First-principles data

When LaCo4B4 (P42/n) (no spin) is calculated with DFT-r2SCAN, the formation enthalpy is -0.36 eV/atom.
When Sc₃Bi (Pm-3m, No. 221) is calculated with DFT-PBE, the magnetic moment is 0.54 Bohr magnetons per atom.
When AlB2-type ZrB2 (P6/mmm) is calculated with r²SCAN, from the elastic constants, the polycrystalline longitudinal sound velocity is 9.60 km s⁻¹, the shear-wave speed in the polycrystal is 6.25 km s⁻¹ and the Debye characteristic temperature from elastic data is 936 K. Experimentally, it has a Debye temperature of 585 K.
When Ca6NiCdSn (Immm) is calculated with DFT-r2SCAN, the mean atomic volume is 30.4 A^3/atom.
When CsB₂F₇ (C2, No. 5) is calculated with DFT-HSE06, the formation enthalpy is -3.09 eV/atom.
When InAuCuSn (P3m1, No. 156) is calculated with DFT-PBEsol, the lowest optical phonon frequency at Γ (imaginary shown as negative) is 91.91 cm-1, the phonon resistivity ρph perpendicular to c at T = 300 K is 6.777 uOhm cm, the 300 K lattice-scattering resistivity along c is 10.89 uOhm cm, the total EPC strength λ is 0.362 and the electron mean free path at 300 K is 14.16 nm.
We ran DFT-HSE06 on HfWO₅ (C2/c, No. 15) and found that its magnetic moment is 0.00 Bohr magnetons per atom.
When KLiTe (P4/nmm, No. 129) (+1% uniaxial strain along [001]) is calculated with PET-OMat-S (machine-learned potential), the mean atomic volume is 30.6 A^3/atom. Experimentally, unstrained KLiTe (P4/nmm) has a volume of 30.12 Å³/atom (diffraction).
When YRh₂Ga₂ (I4/mmm, No. 139) is calculated with DFT-r2SCAN, the magnetic moment is 0.00 Bohr magnetons per atom.
We ran GW (G0W0 from PBE) on AlBN2 (Pm) (+2.4% biaxial strain in the (001) plane) and found that its calculated band-gap energy is 3.16 eV.
When ZrMoSi₄ (P2, No. 3) (+0.8% biaxial strain in the (010) plane) is calculated with DFT-r2SCAN, the mean atomic volume is 15.0 A^3/atom.
When AgAsSe (R-3m, No. 166) is calculated with r²SCAN+rVV10, the crystal density is 5.97 g/cm³, the energy relative to competing phases is 94 meV/atom, the cohesive energy is 2.99 eV/atom and the electronic DOS g(EF) is 0.02 per eV per atom.
We ran SevenNet-l3i5 (machine-learned potential) on Ca3BN3 (P4/mmm) and found that its lowest optical phonon frequency at Γ (imaginary shown as negative) is 99.46 cm-1.
When KMoCl₄ (P-1, No. 2) is calculated with r²SCAN+rVV10, the mean atomic volume is 24.4 A^3/atom.
We ran DFT-PBEsol on Zr₂Ag (I4/mmm, No. 139) and found that its a is 3.217 angstrom, its unit-cell edge length c is 11.92 angstrom, its crystal density is 7.812 g/cm³, its average distance from each atom to its closest neighbor is 2.988 angstrom, its min. Ag–1NN distance is 2.988 angstrom and its longest center-to-vertex distance in the Ag coordination polyhedron is 3.217 angstrom. In experiments on it, a = 3.246, c = 12.004 Å (diffraction).
When Y₂ZrTc (Pnma, No. 62) is calculated with DFT-r2SCAN, the crystal density is 6.00 g/cm³, the energy relative to competing phases is 131 meV/atom, the cohesive energy is 5.12 eV/atom and the electronic DOS g(EF) is 0.64 per eV per atom.
We ran r²SCAN+rVV10 on ZrNb₄ (P4/nmm, No. 129) and found that its magnetic moment is 0.00 Bohr magnetons per atom.
When TiAu₂Al (Fm-3m, No. 225) is calculated with DFT-PBEsol (remark: without LO-TO splitting), the ω_max(Γ) is 226 cm-1.
When SrMgAl₂ (Cmcm, No. 63) is calculated with r²SCAN, for the best-conducting or the mean polarisation, the lowest plasmon energy for the electric field along the most conductive direction or averaged over directions is 11.41 eV.
When TaIrZn (Cmcm, No. 63) is calculated with anisotropic Eliashberg theory in PBEsol, the Tc (aniso. Eliashberg) is 4.5 K.
When Cd₂ZnS₂Se (Imm2, No. 44) is calculated with DFT-PBE, the calculated band-gap energy is 1.15 eV.
When CsIrF₆ (R-3, No. 148) is calculated with DFT-r2SCAN, the maximum local magnetic moment is 0.92 μB, the μ_0M_s is 0.00 T and the ferromagnetic stabilization energy relative to the lowest competing magnetic order is -1 meV per magnetic atom.
We ran r²SCAN+rVV10 on ZrTeS (P2₁3, No. 198) and found that its mean atomic volume is 25.4 A^3/atom.
We ran DFT-r2SCAN on Sr2AgAu (Amm2) (wavelength: 633, thickness: 10) and found that its minimum plasma energy over polarizations is 3.69 eV, its reflectivity R(λ = 633 nm) is 56 %, its quasi-static Q_LSPR (−ε1/ε2) at 633 nm is 0.54, its color coordinate L* is 77, its redness (a*) is 6 and its CIE 1976 colour parameter b* is 1.